{"compound": "AgTaSe3", "space_group": "Cmcm", "method": "r2SCAN", "colour CIELAB (L*)": 69, "colour CIELAB (a*)": 1, "colour CIELAB (b*)": -3, "colour CIELAB (C*)": 3}
{"compound": "V3Ni2N", "space_group": "No. 213", "method": "r2SCAN", "field gradient Vzz (V) [×10²¹ V/m²]": 5.41, "field gradient's asymmetry (V)": 0.74, "quadrupole coupling size (V) [MHz]": 6.80, "highest NQR line (V) [MHz]": 1.37, "field gradient Vzz (Ni) [×10²¹ V/m²]": 0.35, "field gradient's asymmetry (Ni)": 0.21}
{"compound": "Au3Ga2", "space_group": "No. 62", "method": "r2SCAN", "mean Bader basin volume (Au) [Å³]": 21.1, "mean Bader basin volume (Ga) [Å³]": 13.4}
{"compound": "BaCaGa4O8", "space_group": "No. 44", "method": "r2SCAN", "isochoric specific heat at 298 K [J/(g K)]": 0.459}
{"compound": "C14H38N4NiO10", "space_group": "P-1", "method": "r2SCAN+rVV10", "hole mass (at 2° from c) [m_e]": 6.0}
{"compound": "Cu6PS5Br", "space_group": "No. 161", "method": "r2SCAN", "bulk modulus [GPa]": 75}
{"compound": "Ti3MoIr2 (01-12)", "space_group": "No. 164", "method": "r2SCAN", "work function [eV]": 4.6}
{"compound": "Ge3SiTe6", "space_group": "No. 148", "method": "Boltzmann equation in r2SCAN+rVV10", "share of the lattice thermal conductivity that is tunnelling between modes at 300 K by the Boltzmann equation in r2SCAN [%]": 12.00, "ratio of the best direction's lattice thermal conductivity to the worst's at 300 K by the Boltzmann equation in r2SCAN": 1.90, "lattice thermal conductivity in its worst direction at 300 K by the Boltzmann equation in r2SCAN [W/(m K)]": 0.54, "mean width of the phonons, as a share of their frequency, at 300 K by the Boltzmann equation in r2SCAN [%]": 1.40, "mean lattice thermal conductivity at 300 K by the Boltzmann equation in r2SCAN [W/(m K)]": 0.86}
{"compound": "YMn2Si2 (101)", "space_group": "No. 139", "system": "outermost layer a half layer of Y, subsurface Mn", "method": "r2SCAN", "outer atoms move out from slab middle (Y) [Å]": -0.18}
{"compound": "Cr6RhIr5", "space_group": "No. 71", "method": "r2SCAN", "field gradient Vzz (Rh) [×10²¹ V/m²]": 4.01, "field gradient's asymmetry (Rh)": 0.03}
{"compound": "MnFeSc2O6", "space_group": "No. 150", "method": "r2SCAN+U", "density [g/cm³]": 4.45}
{"compound": "NaAgAs2O6", "space_group": "No. 15", "method": "r2SCAN", "mean electron effective mass [m_e]": 0.45}
{"compound": "KCeGeSe4", "space_group": "P21", "method": "r2SCAN+rVV10", "quadrupole coupling size (Ge) [MHz]": 9.85, "highest NQR line (Ge) [MHz]": 1.58}
{"compound": "InBNAs", "space_group": "Amm2", "method": "rev-vdW-DF2", "volume [Å³/atom]": 20}
{"compound": "SrSnOTe", "space_group": "Pnma", "method": "r2SCAN+rVV10 and r2SCAN", "strongest infrared line [cm-1]": 517, "strongest infrared line's intensity [km/mol]": 613, "total infrared intensity [km/mol]": 2286, "highest polar longitudinal frequency [cm-1]": 568}
{"compound": "TaMnIrAl", "space_group": "No. 216", "method": "r2SCAN with spin–orbit coupling", "valence split off energy [eV]": 0.026, "valence spin splitting [meV]": 0.00, "conduction spin splitting [meV]": 0.00}
{"compound": "MoPt2", "space_group": "No. 71", "method": "r2SCAN", "elastic constant (C44) [GPa]": 192, "elastic constant (C55) [GPa]": 97.6, "elastic constant (C66) [GPa]": 178}
{"compound": "AsSbSeS glass (atomic ratio As:Sb:Se:S = 11:17:61:11)", "method": "r2SCAN+rVV10", "remark": "a learned potential made the glass", "harmonic heat capacity (500 K) [J/(g K)]": 0.304, "harmonic heat capacity (600 K) [J/(g K)]": 0.305}
{"compound": "NbPt3S4Se4", "space_group": "P-6m2", "method": "LDA", "density of states within about 0.4 eV of the Fermi level [states/eV per atom]": 0.599}
{"compound": "Ba2Al2O5", "space_group": "No. 61", "method": "HSE06", "volume [Å³/atom]": 15}
{"compound": "Ni(111) bonded to WO3(001)", "method": "r2SCAN+rVV10", "remark": "this method failed a lab check: a work of adhesion's change between two substrates", "work of separation [J/m²]": 0.960, "work of adhesion (at most twice the metal's surface energy) [J/m²]": 0.956, "contact angle [degrees]": 128}
{"compound": "Ba2NiPuO6", "space_group": "No. 225", "method": "r2SCAN+U", "sizes of spin moments (with spin-orbit coupling, Ni) [μB]": 1.62, "sizes of spin moments (with spin-orbit coupling, Pu) [μB]": 2.16, "net spin moment (with spin-orbit coupling) [μB per formula unit]": 3.88}
{"compound": "Na4MgTeO6", "space_group": "C2", "system": "N on O's site, site 4c at 0.2 0.65 0.71", "method": "r2SCAN with HSE06 band edges", "zero phonon line (hole capture at charge -1) [eV]": 3.02, "relaxation energy (hole capture at charge -1) [eV]": 1.13, "mean phonon energy (hole capture at charge -1) [meV]": 61, "lower bound on the Huang Rhys factor (hole capture at charge -1)": 18.5, "classical barrier to nonradiative capture (hole capture at charge -1) [eV]": 0.79, "emission peak if radiative (hole capture at charge -1) [eV]": 1.89}
{"compound": "Hf2Nb4C3P3", "space_group": "C2/c", "method": "r2SCAN", "field gradient Vzz (Hf) [×10²¹ V/m²]": -6.67, "field gradient's asymmetry (Hf)": 0.20, "quadrupole coupling size (Hf) [MHz]": 543, "highest NQR line (Hf) [MHz]": 116}
{"compound": "RbLa2Cl6", "space_group": "No. 15", "method": "r2SCAN+rVV10", "electrons per atom (filled shells, Cl 3p)": 5.4, "band centre from the Fermi level (filled shells, Cl 3p) [eV]": -5.80}
{"compound": "TlCdPS4", "space_group": "No. 11", "method": "r2SCAN+rVV10 shifted to the HSE06 gap", "refractive index at long wavelengths": 2.51, "electronic permittivity": 6.31, "refractive index at 589 nm": 2.68, "birefringence at long wavelengths": 0.115, "birefringence at 589 nm": 0.143, "onset of direct absorption at 1 per μm [eV]": 2.89}
{"compound": "PbSnTe2", "space_group": "No. 160", "method": "r2SCAN and r2SCAN+rVV10", "remark": "signs depend on the cell's orientation", "ions' part of the Pockels coefficient (r33) [pm/V]": -15.7, "ions' part of the Pockels coefficient (r51) [pm/V]": -5.47, "ions' part of the Pockels coefficient (r13) [pm/V]": -3.41, "ions' part of the Pockels coefficient (r22) [pm/V]": -0.08}
{"compound": "AgMg2GaTe4", "space_group": "I-42m", "system": "(101) surface, ending in half a plane of Ag over Te, from the bulk band edges", "method": "HSE06", "surface electron affinity [eV]": 3.6}
{"compound": "Ni6GaAs", "space_group": "No. 123", "method": "r2SCAN", "net magnetic moment [μB/atom]": 0.0}
{"compound": "Sc5MgAg4", "space_group": "P4/mmm", "method": "r2SCAN", "formation energy [eV/atom]": -0.2}
{"compound": "Rh2ZnGa", "space_group": "No. 123", "method": "r2SCAN", "field gradient Vzz (Rh) [×10²¹ V/m²]": -0.21, "field gradient's asymmetry (Rh)": 0.00, "field gradient Vzz (Zn) [×10²¹ V/m²]": 0.72, "field gradient's asymmetry (Zn)": 0.00, "quadrupole coupling size (Zn) [MHz]": 2.12, "highest NQR line (Zn) [MHz]": 0.635}
{"compound": "SbCNS3F6", "space_group": "P-1", "method": "r2SCAN+rVV10", "volume [Å³/atom]": 15, "measured": "volume 16.53 Å³/atom (173 K, diffraction)"}